The measured first electron affinity of lutetium (Lu) is 0.24 eV.

Hafnium (Hf) has a first electron affinity of 0.18 eV.